| Compound | Space group | experimental value | Theory | Result |
|---|---|---|---|---|
| KAlO2 | Fd-3m | KAlO2 (Pbca): volume 14.35 Å³/atom (300 K, diffraction) | r²SCAN | volume per atom 15.9 A^3/atom |
| cubic Ca₂RuH₆ | Fm3̄m | - | r²SCAN | hole effective mass in the heaviest direction 12.13 m_e; separation ΔE between the top valence band and the next lower band at the hole band edge 0.16 eV; minimum interband spacing to the next-higher band over near-edge electron states 1.28 eV; minimum splitting between the top two valence bands near the VBM 0.00 eV; p-type N_v*K* 5.3 |
| monoclinic Y₃IrBr₃ | P2₁/m | - | r²SCAN+rVV10, from the Fermi surface | mean free-carrier plasma frequency ω_pl 1.47 eV |
| tetragonal CaTc₂P₂ | I4/mmm | - | GGA-PBEsol | theoretical density 6.14 g/cm^3; DOS at E_F 0.69 per eV per atom |
| orthorhombic ZrGeTe₄ | Cmc2₁ | band gap 0.5 eV (photoresponse onset) | GGA-PBE | theoretical energy gap 0.42 eV |
| K2Ag2GeS4 | Fddd | - | r²SCAN+rVV10 | E_f -0.80 eV atom⁻¹ |
| NbTaW2 | Cmm2 | - | r²SCAN | lowest ω_opt(Γ) (< 0 if imaginary) 90.29 cm-1 |
| monoclinic LiSbS₂ | Cc | - | r²SCAN | hole effective mass in the heaviest direction 0.47 m_e; hole density-of-states effective mass 0.52 m_e; separation ΔE between the top valence band and the next lower band at the hole band edge 0.75 eV; minimum splitting between the top two valence bands near the VBM 0.62 eV; heaviest directional mass among electrons and holes 2.18 m_e |